Simulation summary

formula  space group  case  theory  result  observed
Ti5Ir4In  P4/mmm  -  DFT (r2SCAN)  calculated band gap with SOC 0.00 eV  -
Nb5Bi4  I4/m  -  DFT (r2SCAN)  calculated band gap with SOC 0.00 eV  -
AgRhNpO6  P-31c  -  DFT (r2SCAN)  calculated band gap with SOC 0.00 eV  -
AlTi8Sn7F48  P4/mmm  -  hybrid DFT (HSE06)  calculated band gap with SOC 1.47 eV  -
YRh2Pt  R-3m  -  DFT (r2SCAN)  calculated band gap with SOC 0.00 eV  -
AgBi2SnSe4  P2/m  -  r2SCAN+rVV10  calculated band gap with SOC 0.00 eV  -
PuFePH  P4/nmm  -  DFT (r2SCAN)  calculated band gap with SOC 0.00 eV  -
Ba2BiZnS5  Cmc21  -  r2SCAN+rVV10  calculated band gap with SOC 0.00 eV  -
L12 ZrIr3  Pm-3m  -  DFT (r2SCAN)  calculated band gap with SOC 0.00 eV  -
SrPt2Sn2  P21/m  -  DFT (r2SCAN)  calculated band gap with SOC 0.00 eV  -
Pt3Zn  C2/m  -  DFT (r2SCAN)  calculated band gap with SOC 0.00 eV  -
Ca3Au4In4  Immm  -  DFT (r2SCAN)  calculated band gap with SOC 0.00 eV  -
TaBS  P-3m1  -  hybrid DFT (HSE06)  calculated band gap with SOC 0.00 eV  -
SrIrAl6  P4/mmm  -  DFT (r2SCAN)  calculated band gap with SOC 0.00 eV  -
ZrTa6C3S6  C2/m  -  hybrid DFT (HSE06)  calculated band gap with SOC 0.00 eV  -
Ta6InSb  Pm-3  -  DFT (r2SCAN)  calculated band gap with SOC 0.00 eV  -
Y0.5La0.5ScO3  Pnma  randomly substituted solid solution  hybrid DFT (HSE06)  calculated band gap with SOC 6.00 eV; calculated band-gap bowing 0.30 eV  -
Zn2MoO4(Se0.7Te0.3O3)  P2_1  randomly substituted solid solution  hybrid DFT (HSE06)  calculated band gap with SOC 5.05 eV; calculated band-gap bowing 0.73 eV  -
V6FePt  Pm-3  -  DFT (r2SCAN)  calculated band gap with SOC 0.00 eV  -
ZrIrAs  Imm2  -  hybrid DFT (HSE06)  calculated band gap with SOC 0.00 eV  -
Li25Zr12CN23  Cm  -  hybrid DFT (HSE06)  calculated band gap with SOC 2.49 eV  -
LaTe3  Cmcm  -  hybrid DFT (HSE06)  calculated band gap with SOC 0.00 eV  band gap = 0 eV (a metal, no gap)
ordered In0.875Al0.125As  F-43m  -  hybrid DFT (HSE06)  calculated band gap with SOC 0.58 eV  -
CaIn2SnTe4  P2/m  -  r2SCAN+rVV10  calculated band gap with SOC 0.00 eV  -
Ge2AsTe6  C2/c  -  r2SCAN+rVV10  calculated band gap with SOC 0.00 eV  -
WCoP  P2_1/m  -  DFT (r2SCAN)  calculated band gap with SOC 0.00 eV  -
Y4GeSbTe2  P2/m  -  r2SCAN+rVV10  calculated band gap with SOC 0.00 eV  -
SrTiO3  Pm-3m  -  hybrid DFT (HSE06)  calculated band gap with SOC 3.32 eV  band gap = 3.3 eV (perovskite)
LaRu2Sb2  I4/mmm  -  DFT (r2SCAN)  calculated band gap with SOC 0.00 eV  -